DFT-r2SCAN gives triclinic CaLa4Y4 [P-1, #2] a distance between the nearest calcium and yttrium atoms of 3.51 angstrom, a shortest Y–Y bond length of 3.51 angstrom, a distance between the nearest lanthanum and yttrium atoms of 3.52 angstrom and a shortest La–La bond length of 3.55 angstrom.

DFT-r2SCAN gives trigonal TlInF6 [P-31c, #163] an electric field gradient Vzz at F of 13.0 ×10²¹ V/m² and a F-site field-gradient asymmetry parameter of 0.31.

Experiment gives Li2O (Fm-3m) a bulk modulus of 82 GPa (300 K, from elastic constants by inelastic neutron scattering). r²SCAN+rVV10 gives antifluorite Li2O a K0 of 89 GPa.

r²SCAN+U gives orthorhombic Rb2FeF5 [Pnma, #62] an electron effective mass for density of states calculations of 28 mₑ, a conduction-band effective DOS at 300 K of 3.7e+21 cm⁻³, an energy distance to the next-lowest conduction band with the same spin orientation of 0.00 eV, a density-of-states mass md* for holes of 28 mₑ, an effective density of states at the valence band edge at 300 K of 3.7e+21 cm⁻³ and a separation of the two highest valence bands in the VBM spin channel of 0.00 eV.

DFT-r2SCAN gives NiPdGa [Pnma] a real part of the dielectric function at 633 nm of -5.5 and an imaginary part of the relative permittivity at 633 nm of 18.

r²SCAN+rVV10 gives rhombohedral Fr4HgP2 [R-3m, #166] an energy above hull (E_hull) of 0.0 meV atom⁻¹, a crystal density of 6.00 g/cm3 and a spin-orbit-corrected formation energy per atom of -0.457 eV per atom.

DFT-HSE06 gives double perovskite La2MgGeO6 a high-frequency dielectric constant of 4.12, a refractive index of 2.03, an optical birefringence of 0.034, a below-gap reflectance of 0.116 and an electronic polarizability of 14.3 Å³ per formula unit.

an independent-particle absorption spectrum (r²SCAN+rVV10, shifted to HSE06's gap) gives cubic TiRuTe [F-43m, #216] (gap: HSE06, wavelength: 1550, thickness: 500) a theoretical absorption onset relative to the band gap of 0.43 eV, a RI at 1550 nm of 4.11 and a Δn at 1550 nm of 0.000.

DFT-r2SCAN gives tetragonal BaPbCu2Se2F2 [P4mm, #99] an onset energy of strong light absorption (abs. coeff. 10/μm) of 1.931 eV, a reflectivity at 589 nm of 30.00 %, a RI at 589 nm of 3.145, an imaginary part of the refractive index at 589 nm of 0.890, a RI at 193 nm of 2.148 and an imaginary part of the refractive index at 193 nm of 1.600.

DFT-r2SCAN gives monoclinic Li5UO6 [C2/m, #12] a magnetic moment per atom of 0.1 μB/atom.

r²SCAN+rVV10 predicts that tetragonal Cu6TiNbTe8 [P-4m2, #115] has a K0 of 35 GPa.

DFT (LDA) gives Pu4BiSb3 [Pm-3m] a ΔHf of -0.5 eV per atom.

DFT-r2SCAN predicts that monoclinic SrMoO4 [P2_1/c, #14] has a single-axis rms displacement u_rms (Sr, 0 K) of 0.044 angstrom, a single-axis rms displacement u_rms (Mo, 0 K) of 0.038 angstrom and a single-axis rms displacement u_rms (O, 0 K) of 0.068 angstrom.

DFT-r2SCAN predicts that IrPTe [P213] has a me* of 0.74 mₑ.

DFT-r2SCAN gives cubic Hf2CuZn [Fm-3m, #225] a 5d-projected local density of states at the Fermi level per eV per hafnium atom of 1.20, a 3d-projected local density of states at the Fermi level per eV per copper atom of 0.26 and a 3d-projected local density of states at the Fermi level per eV per zinc atom of 0.027.

DFT-r2SCAN gives trigonal KRhSe2(11-20) [P-3m1, #164] (film thickness 9.6 Å) an E_vac − E_VBM of 3.7 eV.